Simulation summary

1. Zr8Ti2Sb7 in P-31m: a learned potential, harmonic, on a structure that the potential relaxed and DFT didn't MLIP ratio of the top to the bottom of the first phonon gap (1 if gapless) 1, zero-point energy from a machine-learned potential 29.4 meV per atom, harmonic lattice entropy at 298 K from ML force field phonons 583 J/(mol K)
2. B1 LiCl: GGA-PBEsol average linear thermal expansion coefficient at room temperature 40.91 ppm/K, Grüneisen constant γ at room temperature 1.853, Cp(300 K) 48.98 J/(mol K), entropy at 298.15 K 57.46 J/(mol K); vs expt.: linear thermal expansion coefficient = 43.8 10⁻⁶/K (300 K), Grüneisen parameter = 1.69 (NaCl structure, 298 K, thermodynamic), heat capacity = 12 cal/(mol K) (298 K), standard entropy = 59.33 J/(mol K) (298.15 K)
3. HfGeTe in P4/nmm: PBEsol, quasi-harmonic to first order, at constant pressure, with the electrons' part, if any constant-pressure heat capacity at room temperature calculated with PBEsol 73.5 J/(mol K)
4. AlBP2 in R3m: PET-OMAD-S (machine-learned potential) lowest optical phonon frequency at Γ (imaginary shown as negative) 132.2 cm-1, average linear thermal expansion coefficient at room temperature 3.798 ppm/K, basal-plane linear expansion coefficient α⊥ at room temperature 6.312 ppm/K, αc at room temperature -1.230 ppm/K, Grüneisen constant γ at room temperature 0.594, Cp(300 K) 74.92 J/(mol K)
5. TaN in I41md: GGA-PBEsol entropy at 298.15 K 34.36 J/(mol K); vs expt.: TaN (phase not stated): standard entropy = 41.8 J/(mol K) (single crystal, 298 K)
6. Hf2Ta3Re in R-3m: a learned potential, harmonic, at constant volume, on a structure that the potential relaxed and DFT didn't constant-volume heat capacity CV at 298 K (MLIP, harmonic approximation) 144.6 J/(mol K)
7. SrZnPH in P4/nmm: r2SCAN, harmonic, at constant volume CV(298 K) from r2SCAN harmonic phonons 76.8 J/(mol K)
8. Li4BrCl3 in Pm-3m: GGA-PBEsol average linear thermal expansion coefficient at room temperature 45.95 ppm/K, Grüneisen constant γ at room temperature 2.054, Cp(300 K) 200.88 J/(mol K), entropy at 298.15 K 251.04 J/(mol K)
9. B1 NaI: PET-OMAD-S (machine-learned potential) average linear thermal expansion coefficient at room temperature 44.04 ppm/K, Grüneisen constant γ at room temperature 1.677, Cp(300 K) 52.26 J/(mol K), entropy at 298.15 K 99.12 J/(mol K); vs expt.: linear thermal expansion coefficient = 48 10⁻⁶/K (NaCl type), Grüneisen parameter = 1.9 (298.15 K, thermodynamic), heat capacity = 52.1 J/(mol K) (298.15 K, evaluated compilation), standard entropy = 98.5 J/(mol K) (298 K)
10. LaNi5Sb3 in Cmcm, element: La: a learned potential, harmonic, at constant volume, on a structure that the potential relaxed and DFT didn't constant-volume heat capacity CV at 298 K (MLIP, harmonic approximation) 212.4 J/(mol K)
11. TaIrCo2 in P4/mmm: GGA-PBEsol lowest optical phonon frequency at Γ (imaginary shown as negative) 127.0 cm-1, average linear thermal expansion coefficient at room temperature 7.035 ppm/K, Grüneisen constant γ at room temperature 2.011, Cp(300 K) 96.80 J/(mol K), entropy at 298.15 K 123.32 J/(mol K)
12. Cs3Ag4C16Cl7 in Pm: a learned potential, harmonic, at constant volume, on a structure that the potential relaxed and DFT didn't constant-volume heat capacity CV at 298 K (MLIP, harmonic approximation) 474 J/(mol K)
13. LiZn3 in P6_3/mmc: PBEsol, quasi-harmonic to first order, at constant pressure constant-pressure heat capacity at room temperature calculated with PBEsol 96.0 J/(mol K)
14. diamond-cubic Ge, under 4.5 GPa: GGA-PBEsol average linear thermal expansion coefficient at room temperature 3.861 ppm/K, Grüneisen constant γ at room temperature 0.581, Cp(300 K) 22.93 J/(mol K), entropy at 298.15 K 31.49 J/(mol K); vs expt.: Ge (Fd-3m) at ambient pressure: linear thermal expansion coefficient = 6.1 10⁻⁶/K (273 to 373 K), Grüneisen parameter = 0.7 (single crystal, from expansion and compressibility); Ge (cubic, Fd-3m) at ambient pressure: standard entropy = 31.1 J/(mol K) (298 K); Ge (diamond cubic, Fd-3m) at ambient pressure: heat capacity = 22.2 J/(mol K) (293 K)
15. Nb2I7Cl in Cc: PET-MAD, harmonic (on a structure that the potential relaxed and DFT didn't) MLIP ratio of the top to the bottom of the first phonon gap (1 if gapless) 1.07, zero-point energy from a machine-learned potential 20.3 meV per atom, harmonic lattice entropy at 298 K from ML force field phonons 470 J/(mol K), constant-volume heat capacity CV at 298 K (MLIP, harmonic approximation) 242 J/(mol K)
16. hexagonal close-packed Re: PET-OMAD-S (machine-learned potential) lowest optical phonon frequency at Γ (imaginary shown as negative) 113.8 cm-1, average linear thermal expansion coefficient at room temperature 6.848 ppm/K, basal-plane linear expansion coefficient α⊥ at room temperature 4.380 ppm/K, αc at room temperature 11.78 ppm/K, Grüneisen constant γ at room temperature 2.474, Cp(300 K) 24.47 J/(mol K); vs expt.: linear thermal expansion coefficient = 6.7 10⁻⁶/K (hcp, 293 K), linear thermal expansion coefficient = 6.7 10⁻⁶/K (hcp (A3), in the basal plane, 293 to 773 K), linear thermal expansion coefficient = 6.25 10⁻⁶/K (along c, 293 to 1200 K), Grüneisen parameter = 2.44, heat capacity = 24.9 J/(mol K) (300 K)
17. Ga2AlP3 in I-4m2: PET-OMAD-S (machine-learned potential) lowest optical phonon frequency at Γ (imaginary shown as negative) 91.11 cm-1, average linear thermal expansion coefficient at room temperature 4.116 ppm/K, Grüneisen constant γ at room temperature 0.557, Cp(300 K) 129.54 J/(mol K), entropy at 298.15 K 151.74 J/(mol K)
18. LiB2O3F in R3, element: F: r2SCAN, harmonic r2SCAN ratio of the top to the bottom of the first phonon gap (1 if gapless) 1.08, zero-point energy (r2SCAN) 115.2 meV per atom, vibrational entropy S_vib at 298 K (r2SCAN) 90.3 J/(mol K), r2SCAN F-projected mean phonon frequency ⟨ω⟩ 321 cm-1, average force constant of the F atoms from the r2SCAN meta-GGA 193 N/m, one-dimensional root-mean-square displacement of fluorine at 0 K from r2SCAN 0.0779 Å
19. hexagonal WC: GGA-PBEsol lowest optical phonon frequency at Γ (imaginary shown as negative) 590.0 cm-1, average linear thermal expansion coefficient at room temperature 3.419 ppm/K, basal-plane linear expansion coefficient α⊥ at room temperature 3.583 ppm/K, αc at room temperature 3.091 ppm/K, Grüneisen constant γ at room temperature 1.487, Cp(300 K) 35.16 J/(mol K); vs expt.: linear thermal expansion coefficient = 5.2 10⁻⁶/K (hexagonal, 293 to 2073 K), linear thermal expansion coefficient = 4.9 10⁻⁶/K (hexagonal, single crystal, in the basal plane, 293 to 1073 K), linear thermal expansion coefficient = 4.9 10⁻⁶/K (along c), heat capacity = 8.45 cal/(mol K) (298 K)
20. NbRu2Al in P4/mmm: GGA-PBEsol lowest optical phonon frequency at Γ (imaginary shown as negative) 159.1 cm-1, average linear thermal expansion coefficient at room temperature 6.593 ppm/K, basal-plane linear expansion coefficient α⊥ at room temperature 6.422 ppm/K, αc at room temperature 6.936 ppm/K, Grüneisen constant γ at room temperature 1.796, Cp(300 K) 92.60 J/(mol K)
21. PmTeCl in P4/nmm: PBEsol, harmonic, at constant volume isochoric heat capacity at T = 298 K from harmonic lattice dynamics (DFT-PBEsol) 72.0 J/(mol K)
22. BrF5 in I4: r2SCAN+rVV10, harmonic r2SCAN ratio of the top to the bottom of the first phonon gap (1 if gapless) 2.36, zero-point energy (r2SCAN) 56.9 meV per atom, vibrational entropy S_vib at 298 K (r2SCAN) 166.2 J/(mol K)
23. InGa2AlP4 in I-42m: GGA-PBEsol lowest optical phonon frequency at Γ (imaginary shown as negative) 86.49 cm-1, average linear thermal expansion coefficient at room temperature 4.013 ppm/K, Grüneisen constant γ at room temperature 0.571, Cp(300 K) 174.32 J/(mol K), entropy at 298.15 K 214.00 J/(mol K)
24. Zr2TaCN2 in I4/mmm: PET-OMAD, quasi-harmonic to first order, at constant pressure (on a structure that the potential relaxed and DFT didn't) Cp at room temperature (MLIP) 116.4 J/(mol K)
25. NbAs2 in C2/m: PET-OMAD-S (machine-learned potential) lowest optical phonon frequency at Γ (imaginary shown as negative) 131.1 cm-1, average linear thermal expansion coefficient at room temperature 8.145 ppm/K, Grüneisen constant γ at room temperature 1.369, Cp(300 K) 70.59 J/(mol K), entropy at 298.15 K 90.75 J/(mol K)
26. Sr2IrSi5 in Amm2: PET-MAD, harmonic (on a structure that the potential relaxed and DFT didn't) MLIP ratio of the top to the bottom of the first phonon gap (1 if gapless) 1.07, zero-point energy from a machine-learned potential 37.6 meV per atom, harmonic lattice entropy at 298 K from ML force field phonons 237.6 J/(mol K), constant-volume heat capacity CV at 298 K (MLIP, harmonic approximation) 181.6 J/(mol K)
27. Li8Te3S in Pm-3m: GGA-PBEsol mean electronic dielectric constant ε∞ 4.878, average linear thermal expansion coefficient at room temperature 25.10 ppm/K, Grüneisen constant γ at room temperature 1.263, Cp(300 K) 272.8 J/(mol K), entropy at 298.15 K 330.4 J/(mol K), zero-frequency electronic refractive index (directional average) 2.209
28. BaCdTi2O6 in R3: PBEsol, harmonic, at constant volume isochoric heat capacity at T = 298 K from harmonic lattice dynamics (DFT-PBEsol) 201 J/(mol K)
29. 2H-Ag: GGA-PBEsol entropy at 298.15 K 41.60 J/(mol K); vs expt.: Ag (native silver, Fm-3m): standard entropy = 42.55 J/(mol K) (298 K)
30. BaMg2Sb2 in P-3m1: GGA-PBEsol entropy at 298.15 K 195.10 J/(mol K)
31. HfBeGe in P6_3/mmc, element: Ge: a learned potential, harmonic, at constant volume, on a structure that the potential relaxed and DFT didn't constant-volume heat capacity CV at 298 K (MLIP, harmonic approximation) 61.8 J/(mol K)
32. Li2PtSb in F-43m: GGA-PBEsol lowest optical phonon frequency at Γ (imaginary shown as negative) 121.2 cm-1, average linear thermal expansion coefficient at room temperature 16.88 ppm/K, Grüneisen constant γ at room temperature 1.883, Cp(300 K) 92.64 J/(mol K), entropy at 298.15 K 126.40 J/(mol K)